Formula  Symmetry  System  observed  Theory  Remark  Result
Sb5Se5S2  #1  -  -  r²SCAN  -  ΔE_f -0.23 eV atom⁻¹
Rh3CaC  #221  -  -  r²SCAN  -  average Ca Bader charge 1.32 e; average Rh Bader charge -0.17 e; average C Bader charge -0.82 e
CS2  #64  at a pressure of 3 GPa  -  HSE06+D3  -  computed band gap 3.40 eV
AgAl3As2Te2  P-4m2  electrons  -  HSE06 + SOC  -  thermopower S with 1e+18 carriers/cm³ at 600 K -509 uV/K; thermopower S with 1e+19 carriers/cm³ at 600 K -312 uV/K; thermopower S with 1e+20 carriers/cm³ at 600 K -132 uV/K; thermopower S with 1e+21 carriers/cm³ at 600 K -79 uV/K
CaSc2S4  Pnma  Ca on Sc's site, site 4c at 0.06 0.25 0.39  -  r2SCAN with HSE06 band edges  further charges may be stable  number of unpaired electrons per defect of charge 0 1; number of unpaired electrons per defect of charge -1 0.00
SeS2  #5  -  -  r2SCAN and r2SCAN+rVV10  -  max. EO coefficient r_ij 14.8 pm/V; maximum electro-optic figure of merit n³r 195 pm/V; largest n³r divided by the dielectric constant along the field 32.9 pm/V
Ga2RhBa  #59  -  -  r²SCAN  -  Fermi-level DOS projected onto Ba 5d orbitals (per eV per Ba atom) 0.73; Fermi-level DOS projected onto Rh 4d orbitals (per eV per Rh atom) 0.55; Fermi-level DOS projected onto Ga 4s orbitals (per eV per Ga atom) 0.048; Fermi-level DOS projected onto Ga 4p orbitals (per eV per Ga atom) 0.48
Ga2Te5  I4/m  +1.2% biaxial strain in the (001) plane  -  r²SCAN  -  lowest optical-branch frequency at the BZ center (negative for an imaginary mode) 69.47 1/cm; mean phonon thermal conductivity κ_ph at a temperature of 300 K 2.595 W/mK; lattice thermal conductivity κ_⊥ (normal to c) at room temperature 2.020 W/mK; κ_ph ∥ c at room temperature 3.746 W/mK; directionally averaged lattice thermal conductivity at room temperature without isotope scattering 2.636 W/mK
La4Pd3O8  I4/mmm  +0.8% biaxial strain in the (001) plane  -  r²SCAN  -  out-of-plane strain ε_⊥ for the (001) orientation -0.445 %
Sn6In2Ba  #71  Mössbauer hyperfine parameters of 119Sn  -  r²SCAN  -  average isomer shift relative to CaSnO3 or SnO2 2.55 mm/s
Cu9Pd2Pt  #123  neutral vacant Cu site (site 4 of 4), 48-atom supercell, elemental reference states  -  HSE06  doubtful: it includes the strain energy of another functional's geometry  formation energy E_f 1.27 eV
LaRhBi2  P4/nmm  -  -  r2SCAN+rVV10  -  shear modulus of elasticity 34 GPa; tensile modulus 87 GPa
TiTlLi3S4  #215  vacant S site  -  r2SCAN+rVV10 with HSE06 band edges  further charges may be stable  emission FWHM at room temperature for hole capture in charge state 0 0.35 eV
Al2IrRhCa  #129  -  -  r²SCAN  -  Re(ε) at 633 nm -4.4; imaginary part of the dielectric function at 633 nm 22
SnInPd2  #74  -  -  r²SCAN  -  color coordinate L* 81; a* coordinate in CIELAB color space -1; CIE b* 2; CIE 1976 a,b chroma 2
Ni5As2  C2/c  neutral Ni vacancy (13-fold site), 28-atom cell, Ni-rich  -  r2SCAN+rVV10  -  formation energy E_f 0.33 eV
tetragonal zircon BiVO4  I41/amd  -  density = 6.25 g/cm³ (dreyerite, X-ray)  HSE06  -  computed minimum vertical gap between the valence and conduction bands 3.87 eV; crystal density 6.28 g/cm3; energy relative to competing phases -62 meV/atom
B2 RuZr  -  -  volume = 17.21 Å³/atom (diffraction)  AM05  -  cell volume per atom 16.8 Å³ per atom
TbYO4  #8  -  -  r²SCAN  -  electron band mass 1.30 mₑ
ML GeSe/HfTe2  -  -  -  r2SCAN+rVV10 with HSE06 band edges  this method failed a lab check: a barrier's change between two contacts, against spectra  φ_Bn 1.58 eV; φ_Bp 0.294 eV
O3-ScNaO2  -  -  volume = 11.77 Å³/atom (diffraction)  HSE06  -  cell volume per atom 11.8 Å³ per atom
ordered LaSb0.2P0.8  #12  -  -  r2SCAN+rVV10  -  ΔE_f -1.73 eV atom⁻¹
monoclinic HfO2  P21/c  -  formation enthalpy = -1144.7 kJ/mol (monoclinic, 298 K)  PBEsol  -  ΔE_f -3.69 eV atom⁻¹
HfSrSiO5  #15  -  -  r2SCAN shifted to the HSE06 gap  -  refractive index (589 nm, nearly ⊥ bc plane) 1.77; n_b(589 nm) 1.81; refractive index n for 589 nm light polarised at 7° to the c axis 1.83